rev-vdW-DF2 predicts that a 2D slab of CdSiSeTe<sub>2</sub> (2L, θ = 180°, Te atop Si) (remark: doubtful) has an electronic DOS in a window of about ±0.2 eV centered on the Fermi energy of 0.385 states/eV per atom.
GGA-PBE predicts that NbMoCSi in P3m1 (on the lattice of WMoCSi) has an electronic DOS in a window of about ±0.2 eV centered on the Fermi energy of 0.705 states/eV per atom and an average electron speed at the Fermi level of 2.705 10⁵ m/s.
In the lab, unstrained Ag (Fm-3m) shows a plasma energy of 9 eV, a plasma energy of 9.01 eV (Drude fit by eye to infrared optical constants) and a plasma energy of 9 eV (approximate, Drude plasma energy). DFT-LDA predicts that fcc Ag (-1.5% isotropic strain within the (001) plane) has an electronic DOS in a window of about ±0.2 eV centered on the Fermi energy of 0.249 states/eV per atom, an average electron speed at the Fermi level of 14.77 10⁵ m/s, a direction-averaged ω<sub>p</sub> of 9.482 eV, a bare in-plane plasma frequency ω<sub>p</sub>,ab of 9.474 eV, an ω<sub>p</sub> ∥ c of 9.496 eV and a ρ<sub>0λ</sub> averaged over transport directions of 8.206 10⁻¹⁶ Ω m².
PBE+D3 predicts that RbO2 in I4/mmm has an electronic DOS in a window of about ±0.2 eV centered on the Fermi energy of 2.058 states/eV per atom, an average electron speed at the Fermi level of 0.892 10⁵ m/s, a Hill shear modulus of 7.25 GPa, a modulus of elasticity (Hill average) of 19.23 GPa, an elastic constant C<sub>11</sub> of 29.25 GPa and an elastic constant C<sub>12</sub> of 20.23 GPa.